When orthorhombic PtPd2 (Cmcm) (uniaxially strained by -4.5% along [001]) is calculated with hybrid DFT (HSE06), the lowest optical phonon at the zone centre (negative if imaginary) is 93.31 cm⁻¹.

We ran r2SCAN+rVV10 on monoclinic V2MoTe5Se (Cm) and found that its sizes of spin moments (with spin-orbit coupling, V) is 1.26 μB and its sizes of spin moments (with spin-orbit coupling, Mo) is 0.14 μB.

When GdCu5 (F-43m) is calculated with DFT (r2SCAN), the unscreened plasma energy of free electrons is 2.98 eV, the least unscreened plasma energy over polarisations is 2.89 eV, the lowest plasmon is 9.95 eV, the plasmonic quality −ε1/ε2 at 633 nm is 0.19, the sunlight absorbed by an opaque piece is 37 % and the daylight through a 10 nm film is 25 %.

When triclinic C18H16O4S2 (P-1) is calculated with r2SCAN+rVV10 shifted to the HSE06 gap, the refractive index at 589 nm (at 48° from a) is 1.70, the refractive index at 589 nm (at 41° from c) is 2.12 and the refractive index at 589 nm (at 49° from a) is 3.69.

When holes in Ba4ZrO6 (R-3c) is calculated with r2SCAN+SOC, the Seebeck coefficient at 600 K (doping 1e+18 per cm³) is 688 μV/K, the Seebeck coefficient at 600 K (doping 1e+19 per cm³) is 490 μV/K, the Seebeck coefficient at 600 K (doping 1e+20 per cm³) is 298 μV/K and the Seebeck coefficient at 600 K (doping 1e+21 per cm³) is 135 μV/K.

We ran DFT (r2SCAN) on tetragonal CuZn2AlTe4 (I-42m) and found that its net moment is 0.0 μB/atom.

When Na2MgSn2Se6 (C2/m) is calculated with r2SCAN+rVV10, the energy above hull is 4 meV/atom, the cohesive energy is 3.38 eV/atom, the density is 4.71 g/cm³ and the formation energy with spin-orbit coupling is -0.906 eV/atom.

We ran r2SCAN+rVV10 on monoclinic CH3N4NaO2 (P21/c) and found that its field gradient Vzz (Na) is 0.23 ×10²¹ V/m², its field gradient's asymmetry (Na) is 0.79, its quadrupole coupling size (Na) is 0.584 MHz, its highest NQR line (Na) is 0.321 MHz, its field gradient Vzz (C) is 1.66 ×10²¹ V/m² and its field gradient's asymmetry (C) is 0.97.

When NH4BAsO4F (Cc) is calculated with r2SCAN+rVV10 and r2SCAN (remark: signs depend on the cell's orientation), the piezoelectric strain coefficient (d11) is -0.1 pC/N, the piezoelectric strain coefficient (d12) is 0.6 pC/N, the piezoelectric strain coefficient (d13) is 0.8 pC/N, the piezoelectric strain coefficient (d15) is -0.3 pC/N, the piezoelectric strain coefficient (d24) is 0.4 pC/N and the piezoelectric strain coefficient (d26) is 4.2 pC/N.

When Ba2Pd6AlGe (C2/m) is calculated with DFT (r2SCAN), the reflectance (450 nm) is 54 %, the reflectance (550 nm) is 52 %, the reflectance (633 nm) is 49 % and the reflectance (650 nm) is 49 %.

We ran HSEsol on rock salt PbTe and found that its net moment is 0.0 μB/atom.

Measurements on In0.25Ga0.75N (alloy, wurtzite, P63mc) find a band gap of 2.71 eV (film, spectroscopic ellipsometry). When orthorhombic InGa3N4 (Amm2) ((001) biaxial strain, ε = +2%) is calculated with hybrid DFT (HSE06), the calculated smallest direct gap is 1.920 eV.

When trigonal SnGe3Si8 (P3m1) is calculated with DFT (LDA) (remark: doubtful: the gap is so narrow that the bands may be crossed or inverted), the calculated band gap is 0.0 eV.

When Co(Ga) in amorphous O-In-Ga-Zn (14.3 at.% In, 14.3 at.% Ga and 14.3 at.% Zn, balance O) is calculated with hybrid DFT (HSE06) (remark: this method missed its lab check; a learned potential made the glass), the standard deviation over sites of the vertical level above valence band (charge +1 to 0) is 0.16 eV, the standard deviation over sites of the vertical level above valence band (charge 0 to +1) is 0.21 eV and the standard deviation over sites of the vertical level above valence band (charge -1 to 0) is 0.20 eV.

We ran DFT (r2SCAN) on Ta5Ru (C2/m) and found that its bulk modulus is 226 GPa.

We ran DFT (r2SCAN) on trigonal Ni3CuGa2 (P-3m1) and found that its interband ε2 (0.5 eV) is 45, its interband ε2 (0.75 eV) is 14, its interband ε2 (1 eV) is 13, its interband ε2 (1.25 eV) is 13, its interband ε2 (1.5 eV) is 13 and its interband ε2 (2 eV) is 12.